Pu6ZrO12 (No. 148); r2SCAN; calculated VBM–CBM gap: 0.0 eV
(100)-oriented In3BiSe surface (No. 11), film thickness 13.0 Å; HISS+SOC; calculated VBM–CBM gap: 0.0 eV
AgF (No. 187); r2SCAN; calculated VBM–CBM gap: 0.2 eV [experimental value: AgF (phase not stated): band gap = 2.8 eV (single crystal, indirect)]
RbCN (Pmmn); HSE06; calculated VBM–CBM gap: 6.9 eV
Gd4Ga2O9 (No. 14); HSE06; calculated VBM–CBM gap: 5.2 eV
La6US12 (No. 148); HSE06; calculated VBM–CBM gap: 2.1 eV
BaPtGa2 (No. 63); r2SCAN; calculated VBM–CBM gap: 0.0 eV
Nb6C5N (P-31m), (10-10) surface, 13.8 Å film; LDA; calculated VBM–CBM gap: 0.0 eV
CdSnBi2 (P4/mmm); rVV10; calculated VBM–CBM gap: 0.0 eV
C30H18N4 (No. 2); HSE06; calculated VBM–CBM gap: 1.1 eV
Cs2Rb2ZnAs2 (No. 166); HSE06; calculated VBM–CBM gap: 1.3 eV
CuTeSe (No. 198); r2SCAN; calculated VBM–CBM gap: 0.0 eV [experimental value: CuTeSe (phase not stated): band gap = 0 eV (a metal, no gap)]
Sc2I3 (No. 12); HSE06; calculated VBM–CBM gap: 0.9 eV
orthorhombic Sr2Ge; MS2; calculated VBM–CBM gap: 0.6 eV
BaSr2GaO4F (No. 140); HLE17; calculated VBM–CBM gap: 4.9 eV
Cs5P5Se12 (No. 81); PBE; calculated VBM–CBM gap: 1.5 eV [experimental value: optical gap = 2.17 eV (approximate absorption edge)]
MgPd3Cu2 (No. 164); r2SCAN-L; calculated VBM–CBM gap: 0.0 eV
LiZnP (No. 216), r2SCAN-optimized structure; QSGW; calculated VBM–CBM gap: 2.4 eV [experimental value: band gap = 2.04 eV (direct)]
Ba2CaSe3 (P-3m1), on the lattice of Ba2CaS3; TASK; calculated VBM–CBM gap: 3.0 eV
RbPbI3 (Pnma); DD-r2SCANH with spin-orbit coupling; calculated VBM–CBM gap: 3.1 eV
Sr5Ru2N7 (P-1); HSE06; calculated VBM–CBM gap: 1.4 eV
LiZrRhSn (No. 216), (001) in-plane biaxial strain of -0.75%; PBEsol; calculated VBM–CBM gap: 1.4 eV
KInSe2 (No. 119); r2SCANh; calculated VBM–CBM gap: 1.9 eV [experimental value: KInSe2 (C2/c): optical gap = 2.71 eV (at an unstated temperature, from a Tauc plot of absorption, on a film)]
CaBeB2O5 (P21/c); r2SCAN; calculated VBM–CBM gap: 6.5 eV
Mg2NiPd9 (No. 123); r2SCAN; calculated VBM–CBM gap: 0.0 eV
V2WCr3 (No. 65); HSE06; calculated VBM–CBM gap: 0.0 eV
In2Ge2ScGaSe6 (C2); TM; calculated VBM–CBM gap: 0.0 eV
RhPt2Pd8 (No. 12); BLYP; calculated VBM–CBM gap: 0.0 eV
CsBeBr3 (No. 36); HSE06; calculated VBM–CBM gap: 5.8 eV
BaIn2As2 (P21/m); HSE06; calculated VBM–CBM gap: 0.6 eV
CaEu2NbO6 (No. 14); HSE06; calculated VBM–CBM gap: 0.0 eV
CeCO (No. 12); HSE06; calculated VBM–CBM gap: 0.0 eV